Calculated properties

compound & space group & system & theory & computed band gap [eV] & expt. \\
\hline
Lu2H3Br2 & R-3m & - & r2SCAN+rVV10 & 0.00 & - \\
BiSbTe3 & - & sheet & HSE06@PBE & 1.18 & - \\
sulvanite NbCu$_3$Se$_4$ & - & - & HSEsol & 2.17 & band gap = 2.13 eV (optical) \\
Zn$_2$MgAs$_2$ & No. 164 & - & HSE06 hybrid DFT & 0.69 & - \\
α-CaF$_2$ & - & -1.5% (001) biaxial strain, out-of-plane dimension fixed & GW (G0W0 from PBE) & 10.74 & unstrained CaF2 (Fm-3m): band gap = 12.6 eV \\
rutile GeO2 & P42/mnm & +1.5% biaxial strain in the (001) plane & DFT (PBEsol) & 1.46 & unstrained GeO2 (rutile, P42/mnm): band gap = 4.68 eV \\
Zn$_2$TlLiS$_4$ & No. 82 & - & HSE06 hybrid DFT & 2.19 & - \\
Cs2NaBiCl6 & Fm-3m & - & HSE06 hybrid DFT & 4.68 & optical gap = 3.1 eV (powder, diffuse reflectance) \\
ordered Cs$_{0.5}$Na$_{0.5}$Cl & No. 166 & - & HSE06@PBE & 5.86 & - \\
UBC & No. 63 & - & r2SCAN meta-GGA & 0.00 & - \\
CeBaF$_6$ & No. 148 & - & DD-r2SCANH with spin-orbit coupling & 7.60 & - \\
GaBAs$_2$ & No. 115 & - & SCAN & 0.66 & - \\